Simulation summary

With r²SCAN with spin–orbit coupling, we obtain for negative charge carriers (e⁻) in InPO4·H2O (space group No. 2) a Seebeck coefficient (1e+18 cm⁻³ doping, 900 K) of -539 uV/K, a Seebeck coefficient (1e+19 cm⁻³ doping, 900 K) of -342 uV/K and a Seebeck coefficient (1e+20 cm⁻³ doping, 900 K) of -160 uV/K.
Calculations on ScHf2TiN4 (space group No. 10) with r²SCAN yield a bulk modulus of 239 GPa.
With r²SCAN+rVV10, we obtain for La2PI2 (space group P-3m1) an exfoliation energy per unit area of 13.6 meV Å⁻², an exfoliation energy E_exf of 44 meV/atom, an exfoliation energy from a more stable stacking of 13.9 meV Å⁻², a single-layer electronic density of states at the Fermi energy of 0.36 per eV per atom and a monolayer work function of 4.29 eV.
With r²SCAN, we obtain for HfMoGa2 (space group No. 62) a calculated band gap with SOC of 0.00 eV.
With r²SCAN+rVV10, we obtain for calcite-type FeBO3 (space group No. 167) a ρ_calc of 4.29 g/cc, a formation energy with respect to competing phases of -2 meV/atom and an E_coh of 6.12 eV per atom. In the lab, it shows a density of 4.28 g/cm³ (trigonal, 298 K, X-ray density).
Calculations on C14H14CuN4O8 (space group No. 2) with r²SCAN+rVV10 yield a volume per atom of 9 A^3/atom. Experiment gives it a volume of 9.10 Å³/atom (130 K, diffraction).
With r²SCAN+rVV10, we obtain for Rb2Ce3S6 (space group No. 12) an average Bader charge of Rb of 0.82 e, an average Bader charge of Ce of 1.94 e and an average Bader charge of S of -1.25 e.
With r²SCAN with HSE06 band edges, we obtain for an O vacancy in CaGa2O4 (space group No. 33) (at (0.09, 0.13, 0.52), Wyckoff 4a) (remark: further charges may be stable) an E_ZPL (hole capture, initial charge 0) of 2.48 eV, a Franck-Condon shift dFC for capture of a hole by a center of charge 0 of 1.36 eV, an average phonon energy for hole capture in charge state 0 of 43 meV, a classical hole capture barrier (q = 0) of 0.23 eV, an emission maximum assuming radiative hole capture by a center of charge 0 of 1.12 eV and an emission FWHM at 300 K for hole capture in charge state 0 of 0.69 eV.
Calculations on quadruple perovskite DyCu3Fe4O12 with r²SCAN+U yield a bulk modulus of 212 GPa.
Calculations on NbW2Mo3 (space group No. 38) with PET-OMAD-S (machine-learned potential) yield a bulk modulus of 253 GPa.
Calculations on Ga3BP4 (space group No. 160) (uniaxial strain ∥ [0001]: +1%) with GW (G0W0 from HSE06) yield a calculated band gap Eg of 1.9 eV.
Calculations on Zn2SnO4(010) [Imma] [spinel (110)] covered by Ti5Te4(110) [I4/m] with r²SCAN+rVV10 yield a shortest interfacial contact distance of 1.70 Å and a potential step due to the interface dipole of -0.445 eV.
With PET-OMat-S (machine-learned potential), we obtain for TaPtAl (space group No. 74) a lowest optical phonon frequency at Γ (imaginary shown as negative) of 55.12 cm^-1.
With r²SCAN, we obtain for Ba4InTaO8 (space group Cmmm) a volume per atom of 17 A^3/atom.
With r²SCAN, we obtain for MnCo5 (space group No. 189) a Fermi-level density of states of 0.71 per eV per atom.
With r²SCAN, we obtain for LuTc2 Laves phase a shear modulus G of 26.1 GPa, a Young modulus of 74.8 GPa, a Poisson's ratio of 0.43, a ρ_calc of 11.6 g/cc, a bulk modulus of elasticity of 190 GPa and an AU of 1.1.
With r²SCAN+rVV10, we obtain for Tl2HfSe3 (space group No. 11) (calculated at 300 K) a cubic force at classical thermal amplitudes (% of harmonic) of 22, a percentage of the inverse lifetime of heat-carrying phonons due to four-phonon collisions of 13 and an off-diagonal contribution to lattice thermal conductivity in percent of 16.
Calculations on WGe2 (space group I4/mmm) with Eliashberg theory (on r²SCAN's linear response, with PBEsol's spin-orbit correction) yield a linear specific heat coefficient γel (r2SCAN, incl. any SOC correction) of 1.47 mJ/(mol K²), an anisotropic Migdal–Eliashberg critical temperature Tc (r²SCAN, SOC-corrected where applicable) of 0.0 K, an electron-phonon coupling parameter λel-ph of 0.20, a superconducting transition temperature from isotropic Eliashberg theory of 0.0 K, a λep⟨(ħω)²⟩ in r²SCAN, including any correction for spin–orbit coupling of 74 meV² and an Allen-Dynes logarithmic average frequency ωln (r2SCAN, any SOC correction included) of 17.3 meV.
Calculations on C4H9NO2Se (space group No. 2) (uniaxial [010] strain of +1%, laterally clamped) with rVV10 (remark: doubtful) yield an electron effective mass m* of 2.26 m₀.
With HSE06 with spin–orbit coupling, we obtain for negative charge carriers (e⁻) in InVO4 (space group No. 141) a maximum power factor divided by relaxation time at 300 K of 10 ×10¹⁰ W/(m K² s), a maximum power factor divided by relaxation time at 600 K of 25 ×10¹⁰ W/(m K² s) and a maximum power factor divided by relaxation time at 900 K of 34 ×10¹⁰ W/(m K² s).
With r²SCAN, we obtain for recoil-free γ-ray resonance absorption by iridium-193 in WRh2Ir (space group No. 63) an isomer shift (IS) at the Ir site relative to Ir metal of 0.83 mm/s.
Calculations on CoThI (space group P-3m1) with r²SCAN+rVV10 yield a density of states at the Fermi level with spin-orbit coupling of 0.20 per eV per atom.
Calculations on YScIr2 (space group Cmmm) with r²SCAN yield a bulk resistivity times mean free path along the axis where the product is largest of 24.6 ×10⁻¹⁶ Ω m².
Calculations on NaAuF4 (space group No. 140) with r²SCAN yield a single-axis rms displacement u_rms (Na, 0 K) of 0.070 Å, a single-axis rms displacement u_rms (Au, 0 K) of 0.034 Å and a single-axis rms displacement u_rms (F, 0 K) of 0.067 Å.
With r²SCAN with spin–orbit coupling, we obtain for free holes in ordered Hf0.75Zr0.25O2 (space group No. 1) a Seebeck coefficient (1e+18 cm⁻³ doping, 300 K) of 629 uV/K, a Seebeck coefficient (1e+19 cm⁻³ doping, 300 K) of 432 uV/K, a Seebeck coefficient (1e+20 cm⁻³ doping, 300 K) of 246 uV/K and a Seebeck coefficient (1e+21 cm⁻³ doping, 300 K) of 118 uV/K.
With r²SCAN and r²SCAN+rVV10, we obtain for CaAu2GeSe2S2 (space group No. 5) a static relative permittivity of 14.
With r²SCAN, we obtain for Cs2ZnSn (space group Cmcm) a minimum zinc–tin bond distance d_min of 2.58 Å and a minimum cesium–zinc bond distance d_min of 3.86 Å.
With r²SCAN, we obtain for Sc6CSe2 (space group No. 14) a N_3d(EF) of Sc in states/(eV·Sc atom) of 1.10, a N_2p(EF) of C in states/(eV·C atom) of 0.15 and a N_4p(EF) of Se in states/(eV·Se atom) of 0.054.
Calculations on free holes in Al2GeTe (space group No. 122) with r²SCAN with spin–orbit coupling yield a maximum power factor divided by relaxation time at 300 K of 10 ×10¹⁰ W/(m K² s), a maximum power factor divided by relaxation time at 600 K of 35 ×10¹⁰ W/(m K² s) and a maximum power factor divided by relaxation time at 900 K of 61 ×10¹⁰ W/(m K² s).
With r²SCAN, we obtain for Sc2NiPt2Cu (space group No. 72) a R at λ = 450 nm of 58 %, a R at λ = 550 nm of 59 %, a R at λ = 633 nm of 58 % and a R at λ = 650 nm of 57 %.
Calculations on Cu2(OH)3Cl (space group Pnma) with r²SCAN yield a net spin moment of 0.0 μ_B/atom.
Calculations on PtGeS (space group No. 198) with PET-MAD-S 1.6 (machine-learned potential) yield an isotropic Poisson ratio (VRH) of 0.273, a longitudinal wave velocity of the polycrystalline aggregate of 5.060 km/s, an isotropic aggregate VS of 2.828 km/s and a Debye temperature (elastic) of 362.6 K.